Experimental results

Experiment gives CoIn2 (Fddd, 48 atoms per cell, 295 K, X-ray diffraction) a cell volume V of 890.1 Å³.
Experiment gives Er2SnAu2 (P42/mnm, Z = 4, diffraction) a cell volume V of 447.9 Å³.
Experiment gives K3Zn2F7 (I4/mmm, Z = 2, diffraction) a cell volume V of 349 Å³.
Experiment gives InH3C2O5 (I-42d, 88 atoms per cell, 298 K, diffraction) a cell volume V of 938.5 Å³.
Experiments find that TaAs (NbAs type, I41md, Z = 4) has a cell volume V of 137.7 Å³.
Experiments find that VO (NaCl type, Fm-3m, 8 atoms per cell, at 1:1 composition, vacancies on both sublattices) has a cell volume V of 68.42 Å³.
Experiment gives UB2 (hexagonal, P6/mmm, 3 atoms per cell, B-rich) a cell volume V of 33.83 Å³.
Experiments find that CdAs2 (I4122, Z = 4, powder, X-ray diffraction) has a cell volume V of 295.2 Å³.
Experiment gives C7H3MnO3 (P-1, 28 atoms per cell, 150 K, diffraction) a cell volume V of 339.9 Å³.
Experiments find that Lu2Mn2O7 (Fd-3m, Z = 8) has a cell volume V of 945.2 Å³.
Experiments find that EuIn2As2 (hexagonal, P63/mmc, 10 atoms per cell, single crystal, 90 K) has a cell volume V of 274.2 Å³.
Experiments find that Ta4AlC3 (β, P63/mmc, Z = 2) has a cell volume V of 196 Å³.
Experiment gives Ba3NaRu2O9 (Cmcm, 240 atoms per cell, 173 K, diffraction) a cell volume V of 3458 Å³.
Experiments find that ScB2 (P6/mmm, Z = 1, single crystal, 213 K, single-crystal X-ray diffraction) has a cell volume V of 30.12 Å³.
Experiment gives CeNi5 (Zn5Ca type, P6/mmm, 6 atoms per cell) a cell volume V of 82.16 Å³.
Experiments find that Ba(CuTe)2 (Pnma, Z = 4, powder X-ray diffraction) has a cell volume V of 517.4 Å³.
Experiments find that C7H6AuCl3N2 (Cc, Z = 4, 110 K, diffraction) has a cell volume V of 1018 Å³.
Experiment gives NaClO3 (P213, Z = 4, diffraction) a cell volume V of 282.3 Å³.
Experiments find that CuNH4MoS4 (I-4, 22 atoms per cell, 298 K, X-ray powder diffraction) has a cell volume V of 346.2 Å³.
Experiment gives CuFeS2 (E1_1 type, I-42d, 16 atoms per cell) a cell volume V of 288.6 Å³.
Experiments find that H5PbC2SN6Cl (P21/c, 64 atoms per cell, 296 K, diffraction) has a cell volume V of 785.1 Å³.
Experiment gives Tl (P63/mmc, 2 atoms per cell, 293 K) a cell volume V of 57.18 Å³.
Experiments find that YbMg2Bi2 (CaAl2Si2 type, trigonal, P-3m1, 5 atoms per cell, 300 K, neutron powder diffraction) has a cell volume V of 148.6 Å³.
Experiments find that Ce2Mn3Cu9As7 (P-6, 21 atoms per cell, 173 K, X-ray diffraction) has a cell volume V of 340.3 Å³.
Experiments find that Fe7Th2 (α, Ce2Ni7 type, P63/mmc, 36 atoms per cell) has a cell volume V of 578.8 Å³.
Experiments find that CaCuSb (P63/mmc, 6 atoms per cell, single crystal, single-crystal X-ray photographs) has a cell volume V of 139 Å³.
Experiments find that RbB6H6 (Fm-3, 104 atoms per cell, diffraction) has a cell volume V of 1277 Å³.
Experiment gives Co3O4 (cubic spinel, Fd-3m, 56 atoms per cell, powder XRD) a cell volume V of 528.3 Å³.
Experiments find that YbI2 (P-3m1, Z = 1) has a cell volume V of 122.4 Å³.
Experiments find that PtAl (cubic chiral B20 (FeSi type), P213, Z = 4, 300 K, powder XRD) has a cell volume V of 115.1 Å³.
Experiment gives FeTe2 (Pnnm, 6 atoms per cell) a cell volume V of 128 Å³.
Experiment gives NaCaBe2B2O6F (Cc, 52 atoms per cell, 293 K, diffraction) a cell volume V of 525.1 Å³.